At the DFT (r2SCAN) level, HfPt2Zn (Pmmn) shows a plasma energy of 4.82 eV, an RMS Fermi velocity of 6.86 ×10⁵ m/s, a resistivity–mean free path product (ρλ) of 15.3 ×10⁻¹⁶ Ω m², a minimum plasma energy ħω_p of 3.73 eV, a largest principal plasma frequency of 5.85 eV and a resistivity × MFP along the best axis of 10.7 ×10⁻¹⁶ Ω m².
According to DFT (r2SCAN), Ti2Ni3Zn (P4/mmm) has a reflection dip wavelength λ_dip of 630 nm and a dip reflectivity R_dip of 42 %.
According to DFT (r2SCAN), NbO (niobium(II) oxide) (Pm-3m) has a volume per atom of 12.5 Å³/atom. Experimentally, it has a volume of 12.44 Å³/atom (diffraction).
According to DFT (r2SCAN), Y3Pd3Cu (Imm2) has an EFG tensor eigenvalue Vzz for Cu of 5.90 ×10²¹ V/m², an EFG asymmetry (Cu) of 0.33, an absolute value of the nuclear quadrupole coupling constant of copper of 31.4 MHz and a frequency of the uppermost Cu NQR line of 16.0 MHz.
At the hybrid DFT (HSE06) level, Al8SiCN4S2 (Amm2) shows a computed bandgap energy of 0.00 eV.
According to r²SCAN and r²SCAN+rVV10, HgZn3Te4 (Pmn21) has a high-frequency dielectric constant of 8.55, an ε_ion of 3.35, a refractive index (RI) of 2.92, an optical birefringence of 0.040, a normal-incidence reflectivity from ε∞ of 0.240 and an optical polarizability of 40.4 Å³ per formula unit.
According to DFT (r2SCAN), Rb4AuBr3 (Cmmm) (at the lattice parameters of Cs4AuBr3) has a lowest optical phonon frequency at Γ (imaginary shown as negative) of 28.70 cm-1.
According to DFT (r2SCAN), La2Zn7Al (P-4m2) has a computed bandgap energy of 0.00 eV.
At the r²SCAN+rVV10 level, SrAg2PuCl8 (P-1) shows a convex hull distance ΔE_hull of 56 meV per atom, an atomisation energy per atom of 3.67 eV atom⁻¹, a D_calc of 4.21 g/cc and a formation enthalpy with spin-orbit coupling of -1.806 eV atom⁻¹.
At the r²SCAN+U level, LiFeRh2O5 (P2_1/m) shows a D_calc of 6.06 g/cc.
According to DFT (r2SCAN), Na3Ca2TaS6 (C2/m) has a shortest Ta–S distance of 2.47 Å, a shortest Ca–S distance of 2.79 Å and a shortest Na–S distance of 2.81 Å.
At the DFT (r2SCAN) level, Ni5Rh4 (I4/mmm) shows a volume per atom of 12.2 Å³/atom.
According to DFT (r2SCAN), Mg2Rh5GaB2 (P4/mbm) has a Fermi-level density of states of 0.25 per eV per atom.
According to r²SCAN+rVV10, LaIn2Bi (P4/mmm) has an interband ε2 at 3 eV of 12 and an interband ε2 at 5 eV of 6.6.
According to DFT (r2SCAN), Y3Ga2Sn2 (Immm) has a 450 nm reflectance of 47 %, a 550 nm reflectance of 51 %, a 633 nm reflectance of 50 % and a 650 nm reflectance of 50 %.
According to DFT (r2SCAN), LaFe3Si2 (P6_3/mmc) has a La magnetic moment of -0.09 μ_B and a Si magnetic moment of -0.06 μ_B.